SrNH (R3m); r²SCAN+rVV10; density: 4.14 g/cm³; energy above competing phases: 32 meV/atom; cohesive energy: 3.87 eV/atom
Na3AlF6 (Fm-3m, cubic); r2SCAN; density: 2.86 g/cm³; energy above competing phases: 68 meV/atom; cohesive energy: 4.54 eV/atom [experimental value: density 2.77 g/cm³ (cubic, high-temperature cubic form, X-ray)]
CaNp2B6 (Cmmm, orthorhombic); r2SCAN; density: 8.99 g/cm³; cohesive energy: 5.69 eV/atom; states at Fermi level: 0.547 per eV per atom
AgI (Pmmn, orthorhombic); r2SCAN; density: 5.65 g/cm³; energy above competing phases: 26 meV/atom; cohesive energy: 2.35 eV/atom [experimental value: AgI (phase not stated): density 5.67 g/cm³ (298 K), cohesive energy 109 kcal/mol]
SrCd2Sb2 (P-3m1, trigonal); PBEsol; density: 6.222 g/cm³; mean distance to the nearest neighbour: 2.960 Å; lattice constant a: 4.706 Å; lattice constant c: 7.738 Å; mean distance from the Cd site to its 4 nearest neighbours: 2.891 Å [experimental value: a = 4.709, c = 7.822 Å (diffraction)]
PtSc6Cl10 (P-1, triclinic); r²SCAN+rVV10; density: 3.38 g/cm³; energy above competing phases: 113 meV/atom; cohesive energy: 4.68 eV/atom
Ba2NiTcO6 (P63mc, hexagonal); r²SCAN+U; density: 6.46 g/cm³; energy above competing phases: 18 meV/atom
ScCoSn (Pnma, orthorhombic), treated as non-magnetic; r2SCAN; density: 6.85 g/cm³; cohesive energy: 4.41 eV/atom; states at Fermi level: 0.30 per eV per atom